DFT results

ScN (space group P-6m2) was studied in HSE06 (remark: without LO-TO splitting), where its maximum zone-center phonon frequency (no LO-TO splitting) equals 337 cm^-1. Experimentally, ScN (Fm-3m) has a highest zone-centre phonon of 340.7 cm⁻¹ (film, spectroscopic ellipsometry). GaAlTe₃ (space group Cc, #9) was studied in r²SCAN (remark: without LO-TO splitting), where its maximum zone-center phonon frequency (no LO-TO splitting) equals 338 cm^-1. Within PET-OMat-S (machine-learned potential), Zr2NbCo6Sn3 (space group Immm) (remark: without LO-TO splitting) is found to have a maximum zone-center phonon frequency (no LO-TO splitting) of 217 cm^-1. SnSc₂MgO₆ (space group P6̄m2, #187) was studied in optPBE-vdW (remark: without LO-TO splitting), where its maximum zone-center phonon frequency (no LO-TO splitting) equals 691 cm^-1. InCs₂I₅ (space group P4/mmm, #123) was studied in PBEsol (remark: without LO-TO splitting), where its maximum zone-center phonon frequency (no LO-TO splitting) equals 149 cm^-1. SnCdCu₂SeS₃ (space group Cm, #8) was studied in r²SCAN (remark: without LO-TO splitting), where its maximum zone-center phonon frequency (no LO-TO splitting) equals 334 cm^-1. Within MACE-MPA-0 (machine-learned potential), HgAg₂SiSe₄ (space group Pmn2₁, #31) (on the lattice of Ag2HgSiS4) (remark: without LO-TO splitting) is found to have a maximum zone-center phonon frequency (no LO-TO splitting) of 437 cm^-1. Within PBEsol, GaHfS (space group P4/nmm, #129) (remark: without LO-TO splitting) is found to have a maximum zone-center phonon frequency (no LO-TO splitting) of 316 cm^-1. Cd2Hg2ZnS5 (space group R3m) (-1.5% biaxial strain in the (0001) plane) was studied in PET-OMAD-S (machine-learned potential) (remark: without LO-TO splitting), where its maximum zone-center phonon frequency (no LO-TO splitting) equals 328 cm^-1. Within PBEsol, Sn₄SrSe₂S₃ (space group Immm, #71) (remark: without LO-TO splitting) is found to have a maximum zone-center phonon frequency (no LO-TO splitting) of 226 cm^-1. O1-NiO₂ (+0.8% uniaxial strain along [1-100]) was studied in vdW-DF2 (remark: doubtful: it relaxed to a cell whose proportions differ from the given one's by over 8%; without LO-TO splitting), where its maximum zone-center phonon frequency (no LO-TO splitting) equals 591 cm^-1. A15 PtTa₃ was studied in PBEsol (remark: without LO-TO splitting), where its maximum zone-center phonon frequency (no LO-TO splitting) equals 233 cm^-1.